Simulation summary

TASK predicts that RbCsKCu3P2 [R3m] (1 + 1 superlattice) has a theoretical bandgap of 2.15 eV.
r2SCAN+U+rVV10 predicts that Cs2TlVI6 [C2/m] has a modulus of the V atomic spin moment with SO coupling of 2.03 μ_B.
r2SCAN+rVV10 predicts that CuTaNbS4 [P3m1] has a real part of the dielectric function at 633 nm of 14 and an imaginary part of the dielectric constant at a wavelength of 633 nm of 6.5.
r2SCAN predicts that the CaC2 (310) surface [I4/mmm, No. 139] (top layer CaC2, then CaC2) has a direction-averaged surface stress (tensile positive) of 0.4 N/m.
r2SCAN predicts that a B(Al) center in a-Al20La20O60 (averaged over sites) (remark: the same calculation in HSE06 failed its lab check; a learned potential made the glass) has a (+/0) thermodynamic transition level above the valence band edge of 0.02 eV and a (0/-) thermodynamic transition level above the valence band edge of 4.11 eV.
r2SCAN+U predicts that LaCrO4 [I41/amd, No. 141] has a magnitude of the Cr quadrupole coupling constant of 20.3 MHz, a highest pure quadrupole resonance frequency of chromium of 10.2 MHz, a principal EFG component Vzz at the O site of -5.00 ×10²¹ V/m², an O quadrupolar asymmetry parameter ηQ of 0.70, a magnitude of the O quadrupole coupling constant of 3.10 MHz and a highest pure quadrupole resonance frequency of oxygen of 0.861 MHz.
r2SCAN predicts that ZrRhGe [P-62m, No. 189] has a R at λ = 450 nm of 52 %, a R at λ = 550 nm of 51 %, a R at λ = 633 nm of 48 % and a R at λ = 650 nm of 49 %.
a photodiode's simulation (drift-diffusion from r2SCAN+rVV10 and HSE06, with an input set by hand) gives HgCd2Te2Se [I-4m2, No. 119] (wavelength: 850, thickness: 600, diameter: 5, bias: 1.2, gap: HSE06, bands: hse06, hole mobility: 27) (remark: with an input set by hand) a bandwidth (BW) as a photodiode of 38.05 GHz, a QE (λ = 850 nm) of 95 %, an efficiency-bandwidth product of 36.18 GHz and a saturation photocurrent density of 6216.0 A/cm².
r2SCAN+rVV10 gives TlSb [C2/m] a principal EFG component Vzz at the Tl site of -5.81 ×10²¹ V/m², a Tl quadrupolar asymmetry parameter ηQ of 0.49, a principal EFG component Vzz at the Sb site of -19.0 ×10²¹ V/m², a Sb quadrupolar asymmetry parameter ηQ of 0.36, a magnitude of the Sb quadrupole coupling constant of 249 MHz and a highest pure quadrupole resonance frequency of antimony of 73.0 MHz.
HSE06 predicts that Ca9Sc2O12 [P-3m1, No. 164] has a ΔHf of -3.14 eV per atom.
PBEsol gives RbYS2 [R-3m, No. 166] (pressurized to 0.5 GPa) a ΔV/V0 of -1.040 %.
r2SCAN predicts that CmTc2O8 [Fm-3m, No. 225] has a cell volume per atom of 20.0 Å3/atom.
r2SCAN gives BaNiGa2 [P21/m, No. 11] a unit cell dimension b of 7.092 Å, a lattice parameter c of 6.382 Å, a theoretical density of 6.355 g/cm3, an avg. NN distance rNN of 2.644 Å and an average distance from Ni to its 6 nearest neighbors of 2.472 Å.
HSE06+D3 gives a two-dimensional (2D) nanosheet of Sr2SeBr2 [R-3m, No. 166] (1 layer thick) a cleavage energy of 0.13 J m⁻².
r2SCAN predicts that Mg8PtBi2 [C2/m, No. 12] has an imaginary part of the interband dielectric function at 3 eV of 13 and an imaginary part of the interband dielectric function at 5 eV of 3.9.
PBEsol gives HfZrAg4 [Immm, No. 71] (at the lattice parameters of HfZrZn4) an average DOS within approximately ±0.2 eV of the Fermi level of 0.578 states/eV per atom.
Experimentally, PtS2 (P-3m1) has a thermal conductivity of 85.6 W/(m K) (film, 4 nm, in the basal plane, 295 K, optothermal Raman). r2SCAN+rVV10 gives 1T-PtS2 [P-3m1] (at 300 K) a lattice thermal conductivity κL in the a direction of 130 W/m-K, a lattice thermal conductivity along [010] of 130 W/m-K and a lattice part of the thermal conductivity along c of 4.4 W/m-K.
r2SCAN predicts that the Mg4Rh7As6 (211) surface [Im-3m, No. 229] has a γ_surf of 1.23 J m⁻².
r2SCAN + SOC gives CsGa2H3P2O10 [P21/c, No. 14] a r2SCAN-calculated gap including spin-orbit effects of 5.34 eV.
When ZrS2 (P-3m1) is measured, the surface ionisation energy is 6.9 eV (single crystal, (001) face, photoemission threshold). r2SCAN+rVV10 gives the 1T-ZrS2 (0001) surface [P-3m1, No. 164] (top layer S, then Zr, from the bulk band edges) a surface ionization potential of 6.55 eV.
r2SCAN predicts that YGaTeO6 [P-31c, No. 163] has a minimum tellurium–oxygen bond distance d_min of 1.93 Å, a minimum gallium–oxygen bond distance d_min of 1.98 Å and a minimum yttrium–oxygen bond distance d_min of 2.30 Å.
r2SCAN gives Mg2MnRh5B2 [P4/mbm] a Mn 3d electron count per atom (filled states) of 5.5, an occupied Mn 3d band centre relative to EF of -2.84 eV, a Rh 4d electron count per atom (filled states) of 8.4, an occupied Rh 4d band centre relative to EF of -2.82 eV, a B 2p electron count per atom (filled states) of 2.5 and an occupied B 2p band centre relative to EF of -4.62 eV.
r2SCAN gives CsLiZnF6 [P312] (on the lattice of CsLiHgF6) a minimum optical phonon frequency ω_min at the Γ point (imaginary modes negative) of 43.76 cm^-1.
r2SCAN predicts that Sc6Rh2Zn [Immm] has a density of states at the Fermi level of 0.97 per eV per atom.
r2SCAN gives Co7Si [Fmm2, No. 42] a ΔHf of -0.05 eV per atom.
HSE06 gives Li3AsO4 [Pmn21, No. 31] a theoretical direct gap Eg^dir of 6.64 eV and a theoretical Eg^SOC of 6.51 eV.
r2SCAN gives Ca2Ir3InGa4 [P-4m2, No. 115] an imaginary part of the interband dielectric function at 0.5 eV of 71, an imaginary part of the interband dielectric function at 0.75 eV of 56, an imaginary part of the interband dielectric function at 1 eV of 46, an imaginary part of the interband dielectric function at 1.25 eV of 33, an imaginary part of the interband dielectric function at 1.5 eV of 27 and an imaginary part of the interband dielectric function at 2 eV of 16.
r2SCAN predicts that SrRh3Sb2 [C2/m, No. 12] has a theoretical Eg^SOC of 0.00 eV.
HISS predicts that ZrSc2Pt3Pd3In3 [Imm2, No. 44] (+2% (100) biaxial strain) has an average DOS within approximately ±0.4 eV of the Fermi level of 0.382 states/eV per atom, a strain energy per atom of 9.746 meV per atom and an average in-plane normal stress (+ tensile, − compressive) of 4.312 GPa.
r2SCAN gives MgRh [C2/m, No. 12] a principal EFG component Vzz at the Mg site of -1.17 ×10²¹ V/m², a Mg quadrupolar asymmetry parameter ηQ of 0.21, a magnitude of the Mg quadrupole coupling constant of 5.63 MHz, a highest pure quadrupole resonance frequency of magnesium of 1.68 MHz, a principal EFG component Vzz at the Rh site of 2.99 ×10²¹ V/m² and a Rh quadrupolar asymmetry parameter ηQ of 0.39.
r2SCAN gives Ca2ZnSn2 [C2/m, No. 12] a compression modulus of 46 GPa.
r2SCAN gives CaRh6Zn5 [Immm, No. 71] a principal EFG component Vzz at the Ca site of 0.27 ×10²¹ V/m², a Ca quadrupolar asymmetry parameter ηQ of 0.69, a magnitude of the Ca quadrupole coupling constant of 0.262 MHz and a highest pure quadrupole resonance frequency of calcium of 0.053 MHz.